{"compound": "CaMnCoAs2", "space_group": "Cm", "method": "r2SCAN", "shear modulus μ [GPa]": 24.9, "tensile modulus [GPa]": 65.0, "Poisson's ratio": 0.31, "density [g cm⁻³]": 5.02, "inverse volume compressibility [GPa]": 55.5, "Ranganathan–Ostoja-Starzewski anisotropy index": 3.0}
{"compound": "Bi2NbTa", "space_group": "Pmm2, #25", "method": "HSE06", "minimum optical phonon frequency ω_min at the Γ point (imaginary modes negative) [cm-1]": 41.57}
{"compound": "V2Zn4O9", "space_group": "P21, #4", "system": "fluorine-for-oxygen substitution (F_O), site 2a at 0.01 0.18 0.08", "method": "HSE06", "(+/0) level relative to the valence band maximum [eV]": 2.58, "(+/0) level's depth below the conduction band minimum [eV]": 1.41}
{"compound": "FeCo2Ga", "space_group": "P4/mmm", "method": "LDA", "remark": "doubtful", "MAE (positive for easy axis) [meV atom⁻¹]": -0.066, "MAE density (easy axis if positive) [MJ/m³]": -0.973}
{"compound": "Sr2ZnAs", "space_group": "Amm2", "method": "r2SCAN+rVV10", "remark": "metallic, and in good metals electrons carry most of the heat", "K/μ": 1.45, "P-wave velocity VP [km s⁻¹]": 4.13, "transverse sound velocity [km s⁻¹]": 2.48, "vm [km s⁻¹]": 2.74, "Debye temperature (ΘD) [K]": 267, "minimum lattice thermal conductivity [W m⁻¹ K⁻¹]": 0.54}
{"compound": "Rb3Cr(OH)6", "space_group": "R-3c", "method": "HSE06", "theoretical minimum direct band gap [eV]": 4.47}
{"compound": "OsLaBa2O6", "space_group": "Fm-3m, #225", "method": "r2SCAN", "ΔEf [eV atom⁻¹]": -2.7}
{"compound": "C9H7NO4", "space_group": "P21, #4", "method": "r2SCAN+rVV10", "occupation n_2p per C atom": 2.7, "VBM-referenced center of mass of the occupied C 2p partial DOS [eV]": -4.54, "occupation n_1s per H atom": 0.6, "VBM-referenced center of mass of the occupied H 1s partial DOS [eV]": -5.61, "occupation n_2p per O atom": 4.5, "VBM-referenced center of mass of the occupied O 2p partial DOS [eV]": -3.67}
{"compound": "Mn5Ga6", "space_group": "C2/m", "method": "r2SCAN", "density of states at the Fermi energy [per eV per atom]": 0.47}
{"compound": "MnYGe2", "space_group": "Cmcm, #63", "method": "r2SCAN", "V/N [Å³/atom]": 20}
{"compound": "monoclinic Cu6Sn5(110)/cubic CaS(100) stack", "method": "r2SCAN+rVV10", "remark": "this method failed a lab check: work of separation", "interfacial work of separation [J/m2]": 0.688}
{"compound": "Ag3PS4", "space_group": "Pmn21", "system": "Co substituting for Ag (site 2 of 2), 1 in 12", "method": "HSE06", "theoretical largest energy gap near the Fermi level [eV]": 1.676, "theoretical E_LUMO − E_HOMO [eV]": 1.676, "net μ_spin per cell [μB]": 2, "largest atomic spin magnetic moment [μB]": 1.907, "measured": "undoped Ag3PS4 (Pmn21): band gap 2.43 eV (powder, diffuse reflectance)"}
{"compound": "Ge2O3F2 (110) surface", "space_group": "P-1, #2", "system": "outermost layer O, subsurface F (out of GeF), a half-occupied layer of F, Ge (out of GeF), Ge, O and O, from the bulk band edges", "method": "HSE06", "surface IP [eV]": 9.2}
{"compound": "amorphous Si0.6Zn0.4O0.97N0.42 on GaN", "method": "r2SCAN", "remark": "a learned potential made the glass", "gate dielectric density [g cm⁻³]": 3.311, "optical permittivity of the dielectric": 2.963}
{"compound": "Ru2Mo2V3TiN4", "space_group": "C2, #5", "method": "PBEsol", "remark": "doubtful: it relaxed to a cell whose proportions differ from the given one's by over 8%", "compression modulus [GPa]": 244}
{"compound": "CdLiP", "space_group": "R-3m, #166", "method": "r2SCAN", "ΔEf [eV atom⁻¹]": -0.5}
{"compound": "SnIn3MgYN6", "space_group": "P3, #143", "method": "r2SCAN", "V/N [Å³/atom]": 15}
{"compound": "TlAgTe", "space_group": "Pnma, #62", "method": "r2SCAN", "remark": "without LO-TO splitting", "maximum zone-center phonon frequency (no LO-TO splitting) [cm-1]": 128}
{"compound": "Ta2CN", "space_group": "P4/mmm", "method": "r2SCAN", "ΔEf [eV atom⁻¹]": -0.8}
{"compound": "PdMgSr3O6", "space_group": "R-3c, #167", "method": "r2SCAN", "Bader partial charge averaged over Sr sites [e]": 1.59, "Bader partial charge averaged over Mg sites [e]": 1.74, "Bader partial charge averaged over Pd sites [e]": 1.35, "Bader partial charge averaged over O sites [e]": -1.31}
{"compound": "ilmenite-type CuVO3", "space_group": "R-3", "system": "interstitial H", "method": "r2SCAN with HSE06 band edges", "zero-phonon transition energy for hole capture by the q = 0 defect [eV]": 0.95, "Franck–Condon shift for hole capture at charge 0 [eV]": 0.23, "mean phonon energy ħω for hole capture at q = 0 [meV]": 53, "HR factor S, lower limit (h⁺ capture, charge state 0)": 4.3, "classical energy barrier for hole capture by multiphonon emission at charge 0 [eV]": 0.56, "emission peak energy for radiative hole capture in charge state 0 [eV]": 0.72}
{"compound": "MgZrZn", "space_group": "P4mm", "method": "r2SCAN", "net magnetization [μB/atom]": 0.0}
{"compound": "AlV2N", "space_group": "P63/mmc, #194", "method": "r2SCAN+rVV10", "V/N [Å³/atom]": 12}
{"compound": "L12 Pt3Co", "method": "PBEsol+DMFT", "maximum dynamically screened moment of a d shell in the paramagnetic state [μB]": 1.677, "largest instantaneous d-shell moment m_inst [μB]": 1.951}
{"compound": "PdAuSn6", "space_group": "C2/m", "method": "r2SCAN", "occupation n_4d per Pd atom": 9.3, "barycentre of the filled part of the Pd 4d band referenced to the Fermi energy [eV]": -3.64, "occupation n_5d per Au atom": 9.5, "barycentre of the filled part of the Au 5d band referenced to the Fermi energy [eV]": -5.31, "occupation n_5s per Sn atom": 1.6, "barycentre of the filled part of the Sn 5s band referenced to the Fermi energy [eV]": -6.92}
{"compound": "In3AlSb4", "space_group": "Pm", "system": "on the lattice of Ga3AlSb4", "method": "r2SCAN", "remark": "without LO-TO splitting", "maximum zone-center phonon frequency (no LO-TO splitting) [cm-1]": 368}
{"compound": "stannite copper zinc tin sulfide", "method": "PET-MAD-S 1.6 (machine-learned potential)", "compression modulus [GPa]": 73, "measured": "Cu2ZnSnS4 (ordered kesterite, I-4): bulk modulus 74 GPa (300 K, high-pressure powder XRD)"}
{"compound": "ZnAg3Ba4", "space_group": "Pmm2, #25", "method": "anisotropic Eliashberg theory in r2SCAN", "anisotropic Eliashberg Tc (r2SCAN) [K]": 0.2}
{"compound": "PuO(AsO4)", "space_group": "C2/c", "method": "r2SCAN", "energy offset ΔE to the next same-spin valence band [eV]": 0.13}
{"compound": "KPtPaS3", "space_group": "Cmcm", "method": "r2SCAN", "VBM-referenced center of mass of the occupied Pa 5f partial DOS [eV]": -1.86, "occupation n_3p per S atom": 4.5, "VBM-referenced center of mass of the occupied S 3p partial DOS [eV]": -3.84}
{"compound": "orthorhombic perovskite lanthanum chromium oxide (100) surface", "system": "outermost layer 2 O, subsurface La, from the bulk band edges", "method": "r2SCAN+U", "CBM depth below vacuum [eV]": 2.4}
{"compound": "C7H5ClN2O2", "space_group": "P-1, #2", "method": "r2SCAN+rVV10", "distance to the convex hull [meV atom⁻¹]": 395, "atomization energy per atom [eV atom⁻¹]": 4.98, "density [g cm⁻³]": 1.63}